First-principles data

| Formula | Symmetry | System | experiment | Theory | Bulk modulus B [GPa] |
|---|---|---|---|---|---|
| TiVC2 | R-3m | - | - | DFT-r2SCAN | 293 |
| dolomite calcium magnesium carbonate | R-3, #148 | - | bulk modulus = 94.3 GPa (dolomite, 298 K) | DFT-PBEsol | 95 |
| RhTc | P-6m2, #187 | - | - | DFT-r2SCAN | 314 |
| NiY<sub>6</sub>Se<sub>3</sub>S<sub>2</sub> | C2/m, #12 | - | - | DFT-r2SCAN | 74 |
| SnBr<sub>4</sub> (tin(IV) bromide) | P2<sub>1</sub>/c, #14 | - | - | r2SCAN+rVV10 | 8 |
| Mg5NiZn4 | P4/mmm | - | - | DFT-r2SCAN | 64 |
| beta-silver iodide | P6<sub>3</sub>mc, #186 | - | bulk modulus = 24 GPa (295 K) | LAK | 26 |
| Fe4AlSi3 | P4/mmm | - | - | DFT-r2SCAN | 255 |
| Cr<sub>4</sub>TaTi | F-43m, #216 | - | - | DFT-r2SCAN | 236 |
| Sc<sub>2</sub>GeN | P6<sub>3</sub>/mmc, #194 | - | - | DFT-r2SCAN | 131 |
| GaCaF<sub>6</sub> | Fm-3m, #225 | - | - | DFT-r2SCAN | 60 |
| Ir<sub>6</sub>Cr<sub>5</sub>V | Immm, #71 | - | - | DFT-r2SCAN | 239 |
| Ni3AuN | Pm-3m | - | - | DFT-r2SCAN | 223 |
| YbTe (ytterbium telluride) | Fm-3m, #225 | at the r2SCAN+rVV10 geometry | bulk modulus = 46 GPa | RPA | 45 |
| ordered Hf<sub>1.5</sub>Zr<sub>0.5</sub>CSb | P3m1, #156 | - | - | DFT-r2SCAN | 150 |
| SrAuTeO6 | C2 | - | - | DFT-r2SCAN | 94 |
| hcp scandium | - | - | bulk modulus = 56.7 GPa (α, hcp, 300 K) | DFT-r2SCAN | 57 |
| Zn<sub>7</sub>Sr<sub>2</sub> | R-3m, #166 | - | - | DFT-r2SCAN | 55 |
| RhSr<sub>2</sub> | Fm-3m, #225 | - | - | DFT-r2SCAN | 34 |
| GaInTeO<sub>6</sub> | P321, #150 | - | - | r2SCAN+rVV10 | 187 |
| Al<sub>3</sub>Ru<sub>4</sub>Zr | P4/mmm, #123 | - | - | DFT-r2SCAN | 210 |
| PbMgSn2S4 | Cmmm | - | - | MACE-MPA-0 (machine-learned potential) | 57 |
| Cu<sub>2</sub>RhMgSc<sub>4</sub> | R-3m, #166 | - | - | DFT-r2SCAN | 87 |
| TiV2Ru | F-43m | - | - | PET-MAD-S 1.6 (machine-learned potential) | 166 |